Computed values

In₃AlSb₂Te₆ [C2/m, No. 12] by DFT-LDA → cell volume per atom 29 A^3/atom
SiP [R3m], at 1 GPa by PET-MAD-S 1.6+D3(BJ) (machine-learned potential) → cell volume per atom 20 A^3/atom; vs experimental value: SiP (Cmc21) at ambient pressure: volume 20.64 Å³/atom (293 K, diffraction)
C₇H₆BrCl [Pna2₁, No. 33] by r2SCAN+rVV10 shifted to the HSE06 gap → photon energy at which the direct absorption coefficient reaches 1 μm⁻¹ 4.56 eV, calculated absorption onset relative to the band gap 0.05 eV, photon energy at which the direct absorption coefficient reaches 10 μm⁻¹ 4.62 eV, direct-transition absorption coefficient α(589 nm) 0.00 per μm, photovoltaic efficiency limit of a 0.5 μm film from direct optical transitions 0.0 %
ScAlN₂ [Pmc2₁, No. 26], neutral aluminum-site vacancy, Al-rich conditions by r2SCAN meta-GGA → unrelaxed defect formation energy 10.24 eV, total moment difference (final − initial) 1 μ_B
BaSrAg₂P₂ [P-3m1, No. 164], free carriers (electrons) by HSE06 + spin-orbit coupling → Seebeck coefficient (1e+18 cm⁻³ doping, 900 K) 74 μV/K, Seebeck coefficient (1e+19 cm⁻³ doping, 900 K) -459 μV/K, Seebeck coefficient (1e+20 cm⁻³ doping, 900 K) -329 μV/K, Seebeck coefficient (1e+21 cm⁻³ doping, 900 K) -138 μV/K
C₁₅H₁₀N₂OS [P-1, No. 2] by r2SCAN+rVV10 → cell volume per atom 11 A^3/atom
CsPuNbO₆ [Imma, No. 74] by r2SCAN meta-GGA → cell volume per atom 17 A^3/atom
BaLaAgTe₂Se [Cmcm, No. 63], free carriers (electrons) by r2SCAN + spin-orbit coupling → Seebeck coefficient (1e+18 cm⁻³ doping, 300 K) -434 μV/K, Seebeck coefficient (1e+19 cm⁻³ doping, 300 K) -242 μV/K, Seebeck coefficient (1e+20 cm⁻³ doping, 300 K) -86 μV/K, Seebeck coefficient (1e+21 cm⁻³ doping, 300 K) -23 μV/K
Ba₄SeS₂Te [Pmmm, No. 47], +1.5% [001] uniaxial strain by DFT (PBEsol) → low-frequency dielectric constant 19
ScSbSe₃ [P2₁/m, No. 11] by r2SCAN meta-GGA → density ρ 4.727 g cm⁻³, avg. NN distance rNN 2.682 angstrom, cell length a 6.685 angstrom, cell parameter along the b axis 3.933 angstrom, unit cell dimension c 11.25 angstrom, angle between the a and c axes of the conventional cell 106.5 deg
MnIr₃Al₂ [P-3m1, No. 164], at 5 GPa by r2SCAN meta-GGA → near-Fermi-level density of states (DOS, window half-width ≈ 0.2 eV) 0.326 states/eV per atom, spin polarization around the Fermi energy 64.78 %, largest local spin magnetic moment μ_spin 3.643 μ_B
Y₃IrPdAgIn₃ [P-6, No. 174] by r2SCAN meta-GGA → CIE 1976 lightness 78, color coordinate a* -1, b* 5, C* 5
K₂V₂O₅ [C2/m, No. 12] by HSE06 hybrid DFT → maximum absolute site-projected moment within V spheres 0.70 μ_B
Bi2Te3-type In₂Te₃ by HSEsol → calculated band gap Eg 0.0 eV; vs experimental value: In2Te3 (α, F-43m): band gap 1.1 eV (298 K)
α-Al₂O₃, complex formed by silicon on the aluminum site and an oxygen-site vacancy by HSE06 hybrid DFT (remark: Si_Al–v_O(-3) can rearrange into a lower defect; Si_Al–v_O can rearrange into a lower defect) → defect magnetic moment μ in the q = -3 state 0 μ_B
Sr2Ir4CuSb3 [P-4m2] by vdW-DF-C09 (remark: doubtful: it includes the strain energy of another functional's geometry) → formation enthalpy -0.3 eV/atom
LaLiSTe [R-3m, No. 166], -0.75% biaxial strain parallel to (10-10) by HSE12s (remark: without LO-TO splitting) → maximum zone-center phonon frequency (no LO-TO splitting) 320 cm-1
Zr₆CoSb₂ [P-62m, No. 189] by r2SCAN meta-GGA → interband imaginary permittivity ε″ at 0.5 eV 52, interband imaginary permittivity ε″ at 0.75 eV 31, interband imaginary permittivity ε″ at 1 eV 29, interband imaginary permittivity ε″ at 1.25 eV 34, interband imaginary permittivity ε″ at 1.5 eV 29, interband imaginary permittivity ε″ at 2 eV 21
RhSF [P3m1, No. 156], temp. 300 K by r2SCAN+rVV10 → median mean free path of heat carriers 62 nm, median vg (heat carriers) 3.3 km/s, median τ of heat-carrying phonons 15 ps
Fe₂NiAl₄ [I4/mmm, No. 139] by r2SCAN meta-GGA → EFG Vzz (Fe) 3.18 ×10²¹ V/m², (Vxx − Vyy)/Vzz at the Fe site 0.09, EFG Vzz (Ni) 2.40 ×10²¹ V/m², (Vxx − Vyy)/Vzz at the Ni site 0.00, Ni quadrupolar coupling magnitude 9.41 MHz, maximum nickel nuclear quadrupole resonance (NQR) frequency 4.71 MHz
Ba₂AgAl₃Sn₄ [P-4m2, No. 115] by r2SCAN meta-GGA → reflectance at 450 nm 58 %, reflectance at 550 nm 56 %, reflectance at 633 nm 55 %, reflectance at 650 nm 55 %
ScZrIrPd [F-43m, No. 216] by r2SCAN meta-GGA → C_abs/V of a small sphere in water (400–700 nm) 21 μm²/μm³, C_abs/V of a small sphere in water (700–1350 nm) 5.8 μm²/μm³
Pd₄ZnAl₃ [R-3m, No. 166] by r2SCAN meta-GGA → worst-axis ρ0λ 10.0 ×10⁻¹⁶ Ω m²
CsTi3Bi5 [P6/mmm] by rVV10 → elastic constant C33 27.3 GPa, elastic constant C44 11.9 GPa, elastic constant C66 23.1 GPa